DFT results

compound & symmetry & case & theory & result & observed \\
\hline
bismuth iridium tungsten oxide BiIrWO6 & Pna21 & - & a learned potential, harmonic, on a structure that the potential relaxed and DFT didn't & minimum optical mode frequency at Γ from a machine-learning force field (MLFF, imaginary modes negative) 41 cm^-1; highest zone-centre mode wavenumber from an ML force field neglecting LO/TO splitting 907 cm^-1; minimum phonon frequency over cell-doubling q-points with a machine-learned interatomic potential (negative values denote imaginary frequencies) 30 cm^-1; wavenumber of the largest imaginary mode from a machine-learned force field (written as negative, 0 if absent) 0 cm^-1; highest phonon wavenumber calculated with a machine-learning force field 907 cm^-1; mean phonon frequency ⟨ω⟩ (MLIP) 362 cm^-1 & - \\
iron monoboride & Pnma & +2.4% strain along [010], no Poisson relaxation & PBEsol & DOS within ~0.2 eV of EF 0.831 states/eV per atom; spin polarisation near the Fermi level -77.96 %; largest local magnetic moment (spin contribution) 1.165 μB; stress along the uniaxial loading direction (positive for tension) 10.06 GPa & unstrained FeB (Pnma): ordered moment 1.1 μB (for Fe, 4 K, magnetisation) \\
cristobalite-type boron arsenate & I-4 & (001) biaxial strain, ε∥ = +1.5%, ε⊥ = 0 & r2SCAN & mean NN distance 1.511 Å; min. B–1NN distance 1.474 Å; maximum distance from B to its first-shell neighbors 1.474 Å & - \\
ordered Hg0.5Zn0.5S & P3m1 & - & PBEsol & electron band mass 0.06 m_0 & - \\
lead dichloride & - & atomically thin sheet, two stacked monolayers, same orientation, chlorine above deeper-lying chlorine & HSE06@PBE & theoretical band gap 3.86 eV & - \\
SCl4 & I-43m & - & r2SCAN+D4 & V/N 26.2 Å³/atom & - \\
BaSiOS2 & P21 & - & HSE06 & theoretical band gap 4.55 eV & - \\
ZB gallium(III) arsenide & - & -1.5% axial strain in the [001] direction & PBEsol & electron band mass 0.02 m_0 & unstrained GaAs (zincblende, F-43m): electron mass 0.068 m_e (300 K) \\
1T-TiS2 & P-3m1 & - & rev-vdW-DF2 & barrier height for layer gliding 4.15 meV Å⁻²; interlayer slip barrier (harder-to-shear interface if there are two) 4.15 meV Å⁻² & - \\
Lu2ZrO3F4 & Cm & - & r2SCAN & theoretical lowest direct bandgap 5.21 eV & - \\
Ba2SrI6 & I4/mmm & - & r2SCAN+rVV10 & formation energy per atom -2.00 eV per atom & - \\
vacancy-ordered double perovskite cesium hexachlorotellurate & - & - & r2SCAN+rVV10 & theoretical density 3.60 g cm⁻³; energy relative to the most stable decomposition products -107 meV/atom; energy of cohesion 2.94 eV per atom & density 3.51 g/cm³ (cubic) \\